We ran r²SCAN on Ti3Si (space group Cmcm, No. 63) and found that its modulus of rigidity (G) is 61.2 GPa, its modulus of elasticity in tension is 160 GPa, its Poisson's ratio (μ) is 0.31, its calculated density is 4.58 g/cc, its bulk modulus under hydrostatic loading is 137 GPa and its A^U is 1.1.
When Pt6Ni5V (space group Cmmm, No. 65) is calculated with r²SCAN, the number of electrons in occupied 3d states per V atom is 3.8, the mean energy of the filled vanadium 3d states measured from the Fermi level is -2.82 eV, the number of electrons in occupied 3d states per Ni atom is 8.7, the mean energy of the filled nickel 3d states measured from the Fermi level is -2.02 eV, the number of electrons in occupied 5d states per Pt atom is 9.0 and the mean energy of the filled platinum 5d states measured from the Fermi level is -3.97 eV.
We ran r²SCAN on Al3NbHf4 (space group P4/mmm, No. 123) and found that its magnitude of CQ(Nb) is 15.7 MHz and its highest pure quadrupole resonance frequency of niobium is 2.61 MHz.
We ran r²SCAN on GaScAg2S4 (space group I-42m, No. 121) and found that its calculated density is 4.176 g/cc, its mean nearest-neighbor separation is 2.375 Å, its lattice constant a is 5.612 Å, its lattice constant c is 11.58 Å and its mean Sc-site bond distance (CN = 4) is 2.471 Å.
When Zn10Ni2Ca (space group Fmmm, No. 69) is calculated with r²SCAN, the density of states at the Fermi energy is 0.37 per eV per atom.
We ran r2SCAN+rVV10 on SnTeH2 (space group R-3m, No. 166) and found that its frequency of the lowest Γ-point optical mode (negative values denote imaginary frequencies) is -435.3 cm⁻¹.
When BaAg2Cs3Br9 (space group P-3m1, No. 164) is calculated with r2SCAN+rVV10, the real relative permittivity (n² − k²) at 633 nm is 1.0 and the ε2 at 633 nm is 2.1.
When Ta2ZrC3 (space group P63/mmc, No. 194) is calculated with r²SCAN, the modulus of rigidity (G) is 204 GPa and the modulus of elasticity in tension is 497 GPa.
When CuNiTi6 (space group I4/mmm, No. 139) is calculated with r2SCAN+SOC, the local orbital moment on Ni for spin quantisation along the a axis is 0.030 μB.
We ran r2SCAN+SOC on ordered BeSnAs0.5P1.5 (space group C2, No. 5) (remark: The undoped crystal's own electrons and holes change the coefficient by 10 μV/K or more up to 10¹⁸ per cm³ at 900 K, and the second set's often at heavier doping and lower temperature too. Those values hang on the gap, and on giving electrons and holes the same relaxation time. r2SCAN usually makes a gap too narrow. HSE06 gives these bands a gap of 1.44 eV) and found that its intrinsic electrical conductivity divided by the relaxation time at 600 K is 0.00022 ×10¹⁸ per Ω m s and its intrinsic electrical conductivity divided by the relaxation time at 900 K is 0.013 ×10¹⁸ per Ω m s.
When PtMo (space group P4/mmm, No. 123) is calculated with GGA-PBEsol, the frequency of the lowest Γ-point optical mode (negative values denote imaginary frequencies) is 135.7 cm⁻¹, the phonon-limited basal-plane resistivity at 300 K is 23.23 μΩ-cm, the phonon contribution to the c-axis resistivity at 300 K is 23.32 μΩ-cm, the total EPC strength λ is 0.863 and the electron mean free path λ (300 K) is 3.891 nm.
We ran r²SCAN on substitutional Y on the Ca site paired with substitutional Y on the Ca site in fluorite CaF2 (remark: the host may rearrange around Y_Ca–Y_Ca(-1); the host may rearrange around Y_Ca–Y_Ca(-2)) and found that its (2-/-) CTL above the VBM is 8.25 eV.
We ran r2SCAN+SOC on n-type conduction in double perovskite CaBa2TeO6 and found that its (PF/τ)_max (300 K) is 2.8 ×10¹⁰ W/(m K² s), its (PF/τ)_max (600 K) is 11 ×10¹⁰ W/(m K² s) and its (PF/τ)_max (900 K) is 20 ×10¹⁰ W/(m K² s).
We ran r2SCAN+rVV10 on (H3O)Ga(H5O2)F5·2H2O (space group Pc, No. 7) and found that its E_form is -1.53 eV per atom.
We ran r2SCAN+rVV10 with HSE06 band edges on a N vacancy in C16H12N2O8 (space group P-1, No. 2) (2i, frac. coords. 0.23 0.19 0.63, atomic μ fixed by the host's decomposition phases) and found that its defect formation enthalpy with the Fermi energy at midgap is 0.48 eV.
When K4Si23 (space group Pm-3n) is calculated with r²SCAN, the intraband plasma frequency is 2.01 eV, the root mean square (RMS) electron velocity on the Fermi surface is 2.93 ×10⁵ m/s and the ρλ is 38.6 ×10⁻¹⁶ Ω m².
When AuPd2Mg (space group P4/mmm, No. 123) is calculated with r²SCAN, the first-neighbor distance r(Mg–Pd) is 2.79 Å and the first-neighbor distance r(Pd–Au) is 2.79 Å.
We ran r²SCAN on a neutral N vacancy in Zr2HfN4 (space group Pnma, No. 62) and found that its total magnetic moment difference (cell with one vacancy minus perfect cell) is 0.60 μB.
When SnW2S3Se3 (space group Cm, No. 8) (+1.6% biaxial strain parallel to (001), zero out-of-plane strain) is calculated with r2SCAN+D3(BJ), the mean nearest-neighbor separation is 2.496 Å, the shortest S–X distance (X in the first shell) is 2.444 Å and the maximum distance from S to its first-shell neighbors is 2.724 Å.
When Bi5Au2Ca4 (space group P2/m, No. 10) is calculated with r2SCAN+rVV10, the imaginary part of the interband dielectric function at 0.5 eV is 41, the imaginary part of the interband dielectric function at 0.75 eV is 36, the imaginary part of the interband dielectric function at 1 eV is 26, the imaginary part of the interband dielectric function at 1.25 eV is 23, the imaginary part of the interband dielectric function at 1.5 eV is 20 and the imaginary part of the interband dielectric function at 2 eV is 12.
We ran DFT-LDA on AgPt2Mg6 (space group P-3m1, No. 164) and found that its DOS within ~0.2 eV of EF is 0.356 states/eV per atom.
We ran r²SCAN on TiIrO4 (space group P21/c) and found that its calculated density is 7.99 g/cc, its E_compound − E_competing phases is 31 meV per atom, its cohesive energy per atom is 5.97 eV per atom and its density of states at the Fermi level is 0.24 per eV per atom.
When Hf2Mg2SrO7 (space group I4/mmm, No. 139) is calculated with r²SCAN, the me* (DOS) is 1.0 m_e, the conduction band effective density of states Nc at 300 K is 2.5e+19 per cm³, the energy separation between the two lowest conduction bands is 0.00 eV, the hole effective mass mp* is 1.8 m_e, the m*_DOS,h is 3.8 m_e and the Nv at 300 K is 1.8e+20 per cm³.
We ran r²SCAN on Zr5In (space group Cmmm) and found that its first-neighbor distance r(Zr–In) is 3.15 Å and its nearest-neighbour Zr–Zr distance is 3.15 Å.
When ordered NbReS3.5Te0.5 (space group Pm, No. 6) is calculated with r2SCAN+D3(BJ), the shear modulus (VRH average) is 36.70 GPa, the Young's modulus (Voigt–Reuss–Hill average) is 89.82 GPa and the VRH Poisson's ratio is 0.224.
We ran r2SCAN+U shifted to the HSE06 gap on VZrCa2O6 (space group C2/m, No. 12) and found that its real part of the refractive index at 589 nm with the electric field 23° off the b axis is 2.14, its n(589 nm) at 31° from c is 2.15 and its refractive index at 589 nm for light polarized at 56° to a is 2.24.
When the interface between W(110) and Y2Si2O7(111) (thortveitite structure) is calculated with r2SCAN+rVV10 (remark: the interface didn't stay intact; this method failed a lab check: a work of adhesion's change between two substrates), the separation work is 1.42 J/m^2, the min(W_sep, 2γ_metal) is 1.42 J/m^2 and the wetting angle is 130 deg.
When C6H8NO3P (space group P21, No. 4) is calculated with r2SCAN+rVV10, the number of electrons in occupied 2p states per O atom is 5.0, the DOS-weighted average of E − E_VBM over occupied O 2p states is -2.87 eV, the number of electrons in occupied 2p states per N atom is 4.0 and the DOS-weighted average of E − E_VBM over occupied N 2p states is -6.77 eV.
When CoAs2Te2O10 (space group P-1) is calculated with r2SCAN+U, the magnitude of CQ(As) is 38.7 MHz, the highest pure quadrupole resonance frequency of arsenic is 20.1 MHz, the principal EFG component Vzz at the Te site is -48.3 ×10²¹ V/m² and the η of the EFG at Te is 0.31.
We ran r2SCAN+rVV10 on VTaSe4 (space group C2/m, No. 12) and found that its single-crystal elastic constant C44 is 37.7 GPa, its single-crystal elastic constant C55 is 22.0 GPa, its single-crystal elastic constant C66 is 25.6 GPa, its single-crystal elastic constant C15 is -3.8 GPa, its single-crystal elastic constant C25 is -5.4 GPa and its single-crystal elastic constant C35 is -22.8 GPa.
When C4H6CuO5 (space group Pmn21, No. 31) is calculated with r2SCAN+rVV10, the bulk-to-shear modulus ratio is 1.80, the longitudinal wave velocity is 4.06 km/s, the S-wave velocity VS is 2.30 km/s, the average sound velocity is 2.56 km/s, the Debye temp. is 370 K and the κph,min is 1.1 W/mK.
We ran revPBE+D3 on Ce15B8N25 (space group R-3c, No. 167) and found that its cell volume per atom is 12.2 Å³ per atom. Experiment gives it a volume of 13.38 Å³/atom (diffraction).